Laboratory data

CaTl (cP2, Pm-3m, 2 atoms per cell) by measurement -> unit-cell volume 57.51 Å³
CdS (sphalerite, F-43m, 8 atoms per cell) by measurement -> unit-cell volume 195.1 Å³
ThCr2Ge2 (I4/mmm, Z = 2, powder X-ray diffraction) by measurement -> unit-cell volume 182.9 Å³
Sm(OH)3 (P63/m, 14 atoms per cell, diffraction structure determination) by measurement -> unit-cell volume 129.3 Å³